DFT results

crystal	space group	system	theory	remark	volume per atom [Å³ per atom]	measured
Sn₂Co	I4/mcm	-	r2SCAN+rVV10	-	18	volume = 18.42 Å³/atom (diffraction)
Sn₄Pd₁₅Te	P4/mmm	-	r2SCAN	-	16	-
SrZr0.875Sn0.125O3	I4/mcm	random alloy	r2SCAN	The cell didn't keep the structure that is given, since the atoms of one kind of site moved 0.36 Å together, so its values are those of a distorted form	14	-
ordered Sc₀.₇₅Ga₀.₂₅N	Cmmm	under biaxial strain of -0.5% in the (010) plane	PBEsol	-	11	-
Hf₂W₂C₃	C2/m	-	PBEsol	-	13	-
NiV₂Si₂	C2/m	-	PBEsol	-	12	-
Ni₃SrAs₂	C2/m	-	r2SCAN	-	17	-
In₃Mo₂Zr₄C₃	C2/c	-	r2SCAN	-	17	-
Mn₃SiSe₅	P2₁/c	-	r2SCAN+rVV10	-	23	-
In₅IrYb	P4/mmm	-	MACE-MPA-0 (machine-learned potential)	-	24	volume = 22.57 Å³/atom (diffraction)
ZrY₄	I4/m	-	r2SCAN	-	31	-
Pd₂Rh₂SbAs	P4mm	uniaxially strained by +2% along [110]	PBEsol	-	16	-
LaMnHfO5	P1	-	r2SCAN+U	-	13	-
AlIn₅As₆	P3m1	-	PBEsol	-	27	-
MnK₂Cl₄Br₂	I4/mmm	-	LDA	-	24	-
InTe2	C2/m	-	r2SCAN+rVV10	-	33	-